First-principles data

## FrLiZnSe2 (I-4m2)
r²SCAN+rVV10 shifted to the HSE06 gap results
refractive index at long wavelengths: 2.24
electronic permittivity: 5.00
refractive index at 589 nm: 2.35
birefringence at long wavelengths: 0.047
birefringence at 589 nm: 0.060
Abbe number: 12

## RbGeON (Pca21)
r²SCAN shifted to the HSE06 gap results
refractive index at long wavelengths: 1.84
electronic permittivity: 3.39
refractive index at 589 nm: 1.87
birefringence at long wavelengths: 0.033
birefringence at 589 nm: 0.037
Abbe number: 38

## C19H18N2 (P-1)
r²SCAN+rVV10 shifted to the HSE06 gap results
refractive index at long wavelengths: 1.89
electronic permittivity: 3.56
refractive index at 589 nm: 2.01
birefringence at long wavelengths: 0.604
birefringence at 589 nm: 0.797
onset of direct absorption at 1 per μm: 3.23 eV

## Cs2PtBr2F4 (I4/mmm)
r²SCAN+rVV10 shifted to the HSE06 gap results
refractive index at long wavelengths: 1.90
electronic permittivity: 3.60
refractive index at 589 nm: 2.00
birefringence at long wavelengths: 0.489
birefringence at 589 nm: 0.664
onset of direct absorption at 1 per μm: 3.61 eV

## RaC2O4·H2O (C2/m)
r²SCAN shifted to the HSE06 gap results
refractive index at long wavelengths: 1.63
electronic permittivity: 2.67
refractive index at 589 nm: 1.65
birefringence at long wavelengths: 0.252
birefringence at 589 nm: 0.268
Abbe number: 56

## C17H13NO3 (P-1)
r²SCAN+rVV10 shifted to the HSE06 gap results
refractive index at long wavelengths: 2.00
electronic permittivity: 3.98
refractive index at 589 nm: 2.37
birefringence at long wavelengths: 0.893
birefringence at 589 nm: 1.645
onset of direct absorption at 1 per μm: 2.51 eV

## MgSc2VO6 (P1)
r²SCAN+U shifted to the HSE06 gap results
refractive index at long wavelengths: 2.05
electronic permittivity: 4.22
refractive index at 589 nm: 2.11
birefringence at long wavelengths: 0.119
birefringence at 589 nm: 0.131
Abbe number: 23

## VO2 (C2/m)
r²SCAN+U shifted to the HSE06 gap results
refractive index at long wavelengths: 2.45
electronic permittivity: 6.02
refractive index at 589 nm: 2.68
birefringence at long wavelengths: 0.496
birefringence at 589 nm: 0.668
onset of direct absorption at 1 per μm: 2.71 eV
measured: VO2 (P21/c): refractive index = 2.76 (at 3400 nm), electronic permittivity = 12 (295 K, infrared micro-transmission)